Calculated properties

r²SCAN+rVV10 with HSE06 band edges predicts that monoclinic lanthanum diarsenide in P2₁/c, monoclinic has a Fermi-level limit for hole doping measured upward from the top of the valence band of -0.97 eV and an EC − EF at the n-type dopability limit of -0.66 eV.
HSE06 predicts that H in an interstitial position in rhombohedral LaKTe₂ in R3̄m, rhombohedral has a (+/-) thermodynamic transition level above the valence band edge of 1.10 eV and a (+/-) thermodynamic transition level below the conduction band edge of 1.11 eV.
r²SCAN gives HfNi7 in Fm-3m a reflectivity for light of wavelength 450 nm of 52 %, a reflectivity for light of wavelength 550 nm of 55 %, a reflectivity for light of wavelength 633 nm of 60 % and a reflectivity for light of wavelength 650 nm of 61 %.
r²SCAN+rVV10 predicts that BaPmAgTe3 in Cmcm has an occupied Te 5s band centre relative to the VBM of -10.67 eV, an occupation n_5p per Te atom of 4.9 and an occupied Te 5p band centre relative to the VBM of -2.16 eV.
r²SCAN predicts that orthorhombic Al₂CoMn₂B₂(110) in Cmmm, orthorhombic (outermost layer Al, subsurface B) has an Al surface-atom displacement along the outward normal, referenced to the slab center of -0.11 Å.
r²SCAN with HSE06 band edges predicts that S vacancy in Ag2AlBS4 in I-4 (remark: further charges may be stable) has a (2+/0) thermodynamic transition level above the valence band edge of 0.86 eV, a (2+/0) thermodynamic transition level below the conduction band edge of 2.37 eV, a (0/-) thermodynamic transition level above the valence band edge of 2.48 eV and a (0/-) thermodynamic transition level below the conduction band edge of 0.75 eV.
PBEsol predicts that In4P2AsSb in P3m1 (remark: without LO-TO splitting) has a highest-frequency Γ mode without LO–TO splitting of 309 cm-1.
r²SCAN predicts that trigonal TiInSbO₆ in P3̄1c, trigonal has a convex hull distance ΔE_hull of 48 meV per atom, a cohesive energy Ec of 5.17 eV atom⁻¹, a density ρ of 6.01 g/cm3 and a formation energy with SOC of -2.204 eV atom⁻¹.
r²SCAN gives tetragonal Mo₂La₂N₅ in P4/mmm, tetragonal a formation energy from the elements of -1.15 eV atom⁻¹.
r²SCAN with HSE06 band edges gives the O vacancy in δ-BiBO (position 4a, x/a = 0.21, y/b = 0.31, z/c = 0.54) a (2+/0) thermodynamic transition level above the valence band edge of 3.54 eV, a (2+/0) thermodynamic transition level below the conduction band edge of 1.83 eV, a (0/-) thermodynamic transition level above the valence band edge of 4.74 eV, a (0/-) thermodynamic transition level below the conduction band edge of 0.64 eV, a (-/2-) thermodynamic transition level above the valence band edge of 4.81 eV and a (-/2-) thermodynamic transition level below the conduction band edge of 0.56 eV.
r²SCAN gives Ca3IrAg in Fmmm a D(EF) with spin-orbit interaction of 0.45 per eV per atom.
r²SCAN+rVV10 predicts that monoclinic AuRhBa₆ in C2/m, monoclinic has a Ba–Rh nearest-neighbor distance of 3.04 Å and a Ba–Au nearest-neighbor distance of 3.24 Å.
PBEsol+DMFT at 600 K with a fixed double counting gives cubic Pd₇Ni in Fm3̄m, cubic a proportion of states on the magnetic ions at the poorer edge of the DMFT band gap, defined as 0 if the gap is absent or set by a broad band of 0.00 %.
r²SCAN predicts that orthorhombic Cd₃Ho in Cmcm, orthorhombic has a stiffness coefficient c44 of 29.9 GPa, a stiffness coefficient c55 of 45.3 GPa and a stiffness coefficient c66 of 26.2 GPa.
r²SCAN with HSE06 band edges gives the Zn vacancy in rhombohedral Zn₄CdSe₅ in R3m, rhombohedral (position 3a, x/a = 0, y/b = 0, z/c = 0.4) (remark: further charges may be stable) an unpaired-spin count for q = -1 of 1 and an unpaired-spin count for q = -2 of 0.00.
r²SCAN+U gives orthorhombic PaCoNaO₄ in Imma, orthorhombic a magnetization M of 0.00 μB per atom.
PBE0 gives the complex formed by a La atom occupying a Hf lattice site and a Mg atom occupying a Hf lattice site in orthorhombic hafnium dioxide in Pca2₁, orthorhombic (remark: the host may rearrange around La_Hf–Mg_Hf(+2); the host may rearrange around La_Hf(+1); the host may rearrange around Mg_Hf(+1)) a binding energy of the complex for (La_{Hf}–Mg_{Hf})²⁺ from La_{Hf}⁺ + Mg_{Hf}⁺ (> 0 is attractive) of 0.84 eV.
PBE+D3 predicts that bismutocolumbite (bismuth niobate) has a computed E_gap of 3.03 eV. In experiments on it, the band gap is 3.08 eV (powder, diffuse reflectance).
r²SCAN+rVV10 gives cubic HgMg₃Se₄ in P4̄3m, cubic a hydrogenic donor binding energy of 30.6 meV, an effective Bohr radius of a hydrogenic donor of 25.8 Å and a static dielectric constant for point-charge screening of 9.2.
HSE06 + SOC predicts that electrons in orthorhombic silver aluminum oxide in Pna2₁, orthorhombic has a Seebeck coefficient at 600 K and a carrier concentration of 1e+18 cm⁻³ of -464 μV K⁻¹, a Seebeck coefficient at 600 K and a carrier concentration of 1e+19 cm⁻³ of -269 μV K⁻¹ and a Seebeck coefficient at 600 K and a carrier concentration of 1e+20 cm⁻³ of -104 μV K⁻¹.
HSE06 predicts that rhombohedral RhAlO₃ in R3c, rhombohedral has a formation energy from the elements of -2.01 eV atom⁻¹.
HSE06+D3(BJ) gives monoclinic ThMgBr₆ in C2/m, monoclinic a lowest zone-centre optic mode frequency (negative when imaginary) of 40.82 cm-1.
r²SCAN predicts that Co9S8 in Fm-3m has a L* value of 82, a color coordinate a* of -4, a CIELAB b* of 0.00 and a C* of 4.
HSE06 predicts that the complex formed by an Al atom occupying a Ga lattice site and a Hf atom occupying an In lattice site in monoclinic IGZO in P2/m, monoclinic (ordered alloy) has a binding energy of the complex for (Al_{Ga}–Hf_{In})⁺ from Al_{Ga}⁰ + Hf_{In}⁺ (> 0 is attractive) of 0.06 eV.